Computed values

r2SCAN gives Gd$_{4}$C$_{2}$OSe [R$\bar{3}$m, no. 166] a heat of formation of -1.5 eV atom⁻¹.

PBEsol gives L21 YPd$_{2}$In a C$_{44}$ of 44.19 GPa, a Voigt-Reuss-Hill Poisson ratio ν$_{VRH}$ of 0.368, a longitudinal wave speed c$_{L}$ in a polycrystal of 4.228 km/s, a polycrystalline shear wave velocity of 1.932 km/s and an elastic Debye temperature θ$_{D}$ of 244.1 K.

r2SCAN predicts that Na7Sn2H [Cmcm] has a net spin moment of 0.0 μB/atom.

r2SCAN gives BaCa3S4 [Pm-3m] (remark: doubtful: it includes the strain energy of another functional's geometry) a heat of formation of -2.3 eV atom⁻¹.

PBEsol predicts that HfTiC [Cmmm, no. 65] has a longitudinal wave speed c$_{L}$ in a polycrystal of 6.064 km/s, a polycrystalline shear wave velocity of 3.467 km/s and an elastic Debye temperature θ$_{D}$ of 471.6 K.

r2SCAN predicts that Hf$_{5}$Zr$_{4}$C [P6$_{3}$/mmc, no. 194] has a ρ$_{calc}$ of 9.99 g/cm^3 and a DOS at E$_{F}$ of 1.16 per eV per atom.

PBE+D3(BJ) gives MgCu$_{2}$ [P6/mmm, no. 191] a DOS near E$_{F}$ (about ±0.2 eV) of 0.337 states/eV per atom and an average electron speed at the Fermi level of 10.28 10⁵ m/s.

MACE-MPA-0+D3(BJ) (machine-learned potential) predicts that zircon-type HfSiO$_{4}$ has a V/N of 11 Å³ per atom. Experiment gives HfSiO4 (I41/amd) a volume of 10.73 Å³/atom (diffraction).

r2SCAN predicts that RbSrSb [P4/nmm] has a V/N of 46 Å³ per atom.

r2SCAN gives ordered K$_{2.5}$Na$_{2.5}$GaO$_{4}$ [P2$_{1}$, no. 4] a V/N of 16 Å³ per atom.

r2SCAN gives La$_{3}$Pd$_{4}$Zn$_{4}$ [Immm, no. 71] a heat of formation of -0.7 eV atom⁻¹.

r2SCAN predicts that ZnTa$_{2}$N$_{3}$ [Cm, no. 8] has a ρ$_{calc}$ of 12.46 g/cm^3, an energy relative to the most stable decomposition products of 143 meV per atom, an atomization energy per atom of 6.22 eV atom⁻¹ and a DOS at E$_{F}$ of 0.01 per eV per atom.